Calculated properties

Be18Si5C14 [P-4m2] by r²SCAN -> shear modulus 228 GPa, Young's modulus 505 GPa
Ti3NbIn2N2 [P3m1] by GGA-PBEsol -> shear modulus 91 GPa, Young's modulus 229 GPa
Y4Rh7As6 [Im-3m] by r²SCAN -> shear modulus 64.0 GPa, Young's modulus 168 GPa, Poisson ratio 0.31, density 8.67 g/cm³, hydrostatic bulk modulus 148 GPa, universal anisotropy index 0.23
YMn2B2 [I4/mmm] by r²SCAN -> shear modulus 107 GPa, Young's modulus 248 GPa, Poisson ratio 0.16, density 5.88 g/cm³, hydrostatic bulk modulus 122 GPa, universal anisotropy index 0.63
NiAuSe4 [P2/m] by r²SCAN -> shear modulus 27.8 GPa, Young's modulus 68.4 GPa, Poisson ratio 0.23, density 7.34 g/cm³, hydrostatic bulk modulus 38.8 GPa, universal anisotropy index 1.3
Cu7Ag [Fm-3m] by r²SCAN -> shear modulus 52 GPa, Young's modulus 140 GPa
MoCrNiRu [Pmmm] by r²SCAN -> shear modulus 120 GPa, Young's modulus 309 GPa, Poisson ratio 0.28, density 9.89 g/cm³, hydrostatic bulk modulus 232 GPa, universal anisotropy index 1.1
Ti3SbN [Cmcm] by r²SCAN -> shear modulus 62.4 GPa, Young's modulus 165 GPa, Poisson ratio 0.32, density 6.25 g/cm³, hydrostatic bulk modulus 148 GPa, universal anisotropy index 1.1
Mg3MoN4 [C2/m] by r²SCAN -> shear modulus 62.0 GPa, Young's modulus 157 GPa, Poisson ratio 0.27, density 3.83 g/cm³, hydrostatic bulk modulus 101 GPa, universal anisotropy index 1.5
C7H5ONS [P21] by r2SCAN+rVV10 -> shear modulus 4.2 GPa, Young's modulus 11.3 GPa, Poisson ratio 0.35, density 1.59 g/cm³, hydrostatic bulk modulus 11.9 GPa, universal anisotropy index 4.7
ScAs3O9 [Cc] by r²SCAN -> shear modulus 28.8 GPa, Young's modulus 69.5 GPa, Poisson ratio 0.21, density 3.58 g/cm³, hydrostatic bulk modulus 37.5 GPa, universal anisotropy index 0.50
InV3O9 [C2/c] by r²SCAN -> shear modulus 21 GPa, Young's modulus 52 GPa
Tl3VF6 [R-3m] by r2SCAN+U -> shear modulus 11.0 GPa, Young's modulus 29.3 GPa, Poisson ratio 0.33, density 6.68 g/cm³, hydrostatic bulk modulus 27.8 GPa, universal anisotropy index 0.87
InSb2Se3 [P-3m1] by r2SCAN+rVV10 -> shear modulus 11 GPa, Young's modulus 30 GPa
B2 NiGa [Pm-3m] by r²SCAN -> shear modulus 50.5 GPa, Young's modulus 138 GPa, Poisson ratio 0.37, density 8.95 g/cm³, hydrostatic bulk modulus 178 GPa, universal anisotropy index 4.2
Ba4Ru3O10 [I4/mmm] by r²SCAN -> shear modulus 75.9 GPa, Young's modulus 194 GPa, Poisson ratio 0.28, density 7.09 g/cm³, hydrostatic bulk modulus 144 GPa, universal anisotropy index 0.25 [experiment: Ba4Ru3O10 (Cmce): bulk modulus 113.3 GPa (X-ray diffraction to 5.4 GPa)]
Rh3CuIn2 [P4/mmm] by r²SCAN -> shear modulus 73.3 GPa, Young's modulus 194 GPa, Poisson ratio 0.32, density 11 g/cm³, hydrostatic bulk modulus 183 GPa, universal anisotropy index 0.80
La2HfSe5 [Pnma] by r²SCAN -> shear modulus 34.2 GPa, Young's modulus 88.0 GPa, Poisson ratio 0.29, density 7.06 g/cm³, hydrostatic bulk modulus 65.5 GPa, universal anisotropy index 0.69
La2NiPdP2 [P-6m2] by r²SCAN -> shear modulus 47.8 GPa, Young's modulus 126 GPa, Poisson ratio 0.31, density 6.91 g/cm³, hydrostatic bulk modulus 110 GPa, universal anisotropy index 0.06
Mg5Ag4Bi [P4/mmm] by r²SCAN -> shear modulus 17.0 GPa, Young's modulus 46.8 GPa, Poisson ratio 0.38, density 6.40 g/cm³, hydrostatic bulk modulus 62.3 GPa, universal anisotropy index 1.2
DyWO4Cl [C2/m] by r²SCAN -> shear modulus 19.9 GPa, Young's modulus 55.3 GPa, Poisson ratio 0.39, density 6.11 g/cm³, hydrostatic bulk modulus 79.2 GPa, universal anisotropy index 15
W3Mo4 [I4/mmm] by r²SCAN -> shear modulus 142 GPa, Young's modulus 366 GPa, Poisson ratio 0.29, density 14.1 g/cm³, hydrostatic bulk modulus 292 GPa, universal anisotropy index 0.12
Sr2SnMoO6 [P21/c] by r²SCAN -> shear modulus 73.4 GPa, Young's modulus 192 GPa, Poisson ratio 0.31, density 6.17 g/cm³, hydrostatic bulk modulus 169 GPa, universal anisotropy index 0.14
Fe3NbV2(PO4)6 [R3] by r2SCAN+U -> shear modulus 62.2 GPa, Young's modulus 162 GPa, Poisson ratio 0.30, density 3.49 g/cm³, hydrostatic bulk modulus 136 GPa, universal anisotropy index 0.06
Sc2(CN2)3 [R-3c] by r²SCAN -> shear modulus 32 GPa, Young's modulus 85 GPa
Sc3Ni6Si2 [Im-3m] by r²SCAN -> shear modulus 86.1 GPa, Young's modulus 216 GPa, Poisson ratio 0.26, density 6.04 g/cm³, hydrostatic bulk modulus 149 GPa, universal anisotropy index 0.34
HfTi [Cmcm] by r²SCAN -> shear modulus 60.3 GPa, Young's modulus 153 GPa, Poisson ratio 0.27, density 9.47 g/cm³, hydrostatic bulk modulus 109 GPa, universal anisotropy index 0.22
baddeleyite-type TiO2 by r²SCAN -> shear modulus 98.6 GPa, Young's modulus 251 GPa, Poisson ratio 0.28, density 4.57 g/cm³, hydrostatic bulk modulus 180 GPa, universal anisotropy index 0.69 [experiment: density 4.72 g/cm³ (akaogiite), bulk modulus 290 GPa (powder, high-pressure X-ray diffraction); TiO2 (rutile, P42/mnm): shear modulus 108.1 GPa (isotropic polycrystalline average), Young's modulus 284.2 GPa (polycrystal, 298 K), Poisson's ratio 0.27 (ceramic, fully dense)]
VAl2 [I41/amd] by r²SCAN -> shear modulus 89.9 GPa, Young's modulus 221 GPa, Poisson ratio 0.23, density 4.04 g/cm³, hydrostatic bulk modulus 135 GPa, universal anisotropy index 0.24
Y3RhIn3Sn2 [P-62m] by r²SCAN -> shear modulus 49.4 GPa, Young's modulus 122 GPa, Poisson ratio 0.24, density 7.31 g/cm³, hydrostatic bulk modulus 78.0 GPa, universal anisotropy index 0.19
MgNi3Rh3P4 [P-6m2] by r²SCAN -> shear modulus 64.0 GPa, Young's modulus 174 GPa, Poisson ratio 0.36, density 7.49 g/cm³, hydrostatic bulk modulus 202 GPa, universal anisotropy index 0.11
Ga2Mo4O9 [P-3] by r2SCAN+U -> shear modulus 72 GPa, Young's modulus 194 GPa